Simulation summary

crystal & symmetry & case & functional & remark & result & expt. \\
\hline
RuTl2OF5 & I4mm, no. 107 & - & DFT-r2SCAN & - & m_h (∥ ab) 7.5 mₑ; c-axis hole mass m_h,c 3.2 mₑ & - \\
amorphous niobium tantalum hafnium oxide (Nb0.54Ta0.37Hf0.09O2.455) & - & - & r2SCAN+rVV10 & a learned potential made the glass & mass density 5.76 g/cm³ & - \\
CoTaSi & Pnma, no. 62 & - & DFT-PBEsol & - & heat of formation -0.8 eV/atom & - \\
Ge2N2O & Cmc2_1, no. 36 & - & DFT-r2SCAN & - & computed band gap E_g 3.4 eV & - \\
GaMgSc & P6_3/mmc, no. 194 & - & DFT-r2SCAN & - & modulus of elasticity in shear 49.8 GPa; tensile modulus 121 GPa; Poisson's coefficient ν 0.21; ρ 4.01 g/cm³; bulk modulus B 69.6 GPa; A^U 0.18 & - \\
GaAs & - & Ga_As-V_As associate & DFT-r2SCAN & Ga_As–v_As can rearrange into a lower defect; v_As can rearrange into a lower defect & E_bind (Ga_As• + V_As• → (Ga_As–V_As)••, positive means attraction) 0.49 eV; E_bind (Ga_As× + V_As• → (Ga_As–V_As)•, positive means attraction) 0.59 eV; E_bind (Ga_As′ + V_As• → (Ga_As–V_As)×, positive means attraction) 0.66 eV; E_bind (Ga_As′′ + V_As• → (Ga_As–V_As)′, positive means attraction) 0.86 eV & - \\
Ti4CN3 & Pmmm, no. 47 & - & DFT-HSE06 & without LO-TO splitting & maximum zone-center phonon frequency (no LO-TO splitting) 676 cm^-1 & - \\
a-Si33.6Mg2.9O50.1N13.3 & - & - & DFT-r2SCAN & a learned potential made the glass & computed band gap including tail states 4.222 eV & - \\
ordered Cs0.5Rb0.5MgBi & P4mm, no. 99 & - & mBEEF & doubtful: it includes the strain energy of another functional's geometry & heat of formation -0.5 eV/atom & - \\
Ga2Zn3Zr3 & Cmcm, no. 63 & - & DFT-r2SCAN & - & DOS(E_F) 0.57 per eV per atom & - \\
GaRuLa4 & C2/c, no. 15 & 99Ru Mössbauer spectrum & DFT-r2SCAN & - & Ru Mössbauer shift δ (w.r.t. Ru metal) 0.14 mm/s; Mössbauer quadrupole coupling of ruthenium 1.16 mm/s; EFG V_zz (Ru) 14.9 ×10²¹ V/m²; Ru quadrupolar asymmetry parameter η_Q 0.13 & - \\
Zn2CuNiLa & Imm2, no. 44 & - & DFT-r2SCAN & - & EFG V_zz (La) -2.92 ×10²¹ V/m²; La quadrupolar asymmetry parameter η_Q 0.99; magnitude of C_Q(La) 14.6 MHz; highest La NQR frequency 2.79 MHz; EFG V_zz (Ni) -3.04 ×10²¹ V/m²; Ni quadrupolar asymmetry parameter η_Q 0.06 & - \\
ZnTlCsSiTe4 & C2/c, no. 15 & temperature: 300 & DFT-r2SCAN & - & phonon thermal conductivity κ_ph in the direction where it is highest, from the Boltzmann equation with r2SCAN at room temperature 0.29 W/m-K; isotropic average of the lattice thermal conductivity tensor at room temperature without isotopic disorder (phonon Boltzmann equation, r2SCAN meta-GGA) 0.24 W/m-K; 4ph scattering rate Γ_4ph normalised by the total rate for heat-carrying modes at room temperature (BTE with r2SCAN force constants) 17.5 %; phonon mean free path at 50% cumulative lattice thermal conductivity at room temperature (BTE, r2SCAN) 7.3 nm; κ_lat along the a axis at room temperature from the phonon Boltzmann equation in r2SCAN 0.29 W/m-K; BTE-calculated b-direction phonon thermal conductivity κ_ph at room temperature in r2SCAN 0.24 W/m-K & - \\
Rh2MnMgC & P4/mmm, no. 123 & - & DFT-r2SCAN & - & interband imaginary permittivity ε″ at 0.5 eV 23; interband imaginary permittivity ε″ at 0.75 eV 24; interband imaginary permittivity ε″ at 1 eV 24; interband imaginary permittivity ε″ at 1.25 eV 22; interband imaginary permittivity ε″ at 1.5 eV 20; interband imaginary permittivity ε″ at 2 eV 21 & - \\
B4NP2As & Pm, no. 6 & - & r2SCAN+rVV10 & - & V/N 11 Å3/atom & - \\
Pu3RbF10 & Fm-3m, no. 225 & - & DFT-r2SCAN & - & ρ 7.49 g/cm³ & - \\
CuPtPdSc & I-4m2, no. 119 & - & DFT-r2SCAN & - & interband imaginary permittivity ε″ at 3 eV 16; interband imaginary permittivity ε″ at 5 eV 10 & - \\
Co2MgCaF8 & Cmmm, no. 65 & - & r2SCAN+U & - & C11 194 GPa; C12 18.8 GPa; C13 84.2 GPa; C22 187 GPa; C23 61.8 GPa; C33 191 GPa & - \\
WHfCN & P3m1, no. 156 & - & vdW-DF-C09 & - & density of states within about 0.2 eV of the Fermi energy 0.328 states/eV per atom & - \\
ZnPtMg & Cmcm, no. 63 & - & DFT-r2SCAN & - & magnitude of C_Q(Zn) 32.0 MHz; highest Zn NQR frequency 9.48 MHz & - \\
Mg4P6ON12 & I-43m & (100) surface, ending in half a plane of P over Mg2N4 & DFT-r2SCAN & - & position of filled surface states above the valence band edge 1.42 eV; offset of the empty surface band minimum below the bulk CBM 2.16 eV; average surface stress (f_xx + f_yy)/2 (positive in tension) 3.7 N/m & - \\
CsCl-type GaRh & - & - & SCAN & - & heat of formation -0.7 eV/atom & formation enthalpy = -146.4 kJ/mol (powder, high-temperature direct synthesis calorimetry) \\
Sc2SrS4 & Cmcm, no. 63 & - & DFT-r2SCAN & - & CBM effective mass 0.61 mₑ & - \\
HoNd2Cs3Te6 & C2/m, no. 12 & - & r2SCAN+rVV10 shifted to the HSE06 gap & - & refractive index along c* at a wavelength of 589 nm 2.63; RI at 589 nm (along b) 2.87; refractive index at 589 nm for light polarized along a 2.88 & - \\
bixbyite In2O3 & Ia-3 & Mg on In's site next to Mg on In's site & DFT-HSE06 & the host may rearrange around Mg_In–Mg_In(+1); the host may rearrange around Mg_In(+1) & E_bind (Fermi level at the host's own trapped hole's level, positive means attraction) 1.23 eV & - \\
InGeSbO6 & P4_2nm, no. 102 & - & r2SCAN shifted to the HSE06 gap & - & n(0) 1.96; electronic dielectric constant 3.83; optical constant n at 589 nm 2.00; birefringence Δn at long wavelengths 0.074; birefringence at 589 nm 0.068; direct-transition absorption onset at α = 1 × 10⁴ cm⁻¹ 3.44 eV & - \\
Rb2Pt3CmS6 & Fmmm & - & r2SCAN+rVV10 & - & DOS(E_F) 0.17 per eV per atom & - \\
TaHf2Se4Te2 & P3m1, no. 156 & - & HSE06+D3(BJ) & - & density of states within about 0.2 eV of the Fermi energy 0.297 states/eV per atom; Hill shear modulus 32.56 GPa; Young's modulus (Voigt–Reuss–Hill average) 77.99 GPa; c11 113.6 GPa; c12 20.26 GPa; c13 16.20 GPa & - \\
PuMn2Se4 & Cmcm, no. 63 & - & DFT-r2SCAN & - & avg. Bader vol. (Mn) 11.9 Å3; avg. Bader vol. (Pu) 20.9 Å3; avg. Bader vol. (Se) 28.0 Å3 & - \\
CoSi2Al6 & P-62m, no. 189 & - & DFT-PBEsol & - & electron-phonon resistivity at 300 K 11 micro-ohm cm & - \\
Bi2Sn5Ag3 & I-43m, no. 217 & - & r2SCAN+rVV10 & - & V/N 26 Å3/atom & - \\
Sm2O2CN2 & P-3m1, no. 164 & Sm_i & r2SCAN with HSE06 band edges & further charges may be stable & ZPL position for hole capture by a center of charge +2 2.72 eV; relaxation energy for hole capture in charge state +2 1.36 eV; average phonon energy for hole capture in charge state +2 32 meV; lower limit of the Huang-Rhys parameter for hole capture at q = +2 43.1; classical nonradiative hole-trapping barrier (defect charge +2 before capture) 0.34 eV; free-to-bound emission peak (radiative hole capture, initial q = +2) 1.36 eV & - \\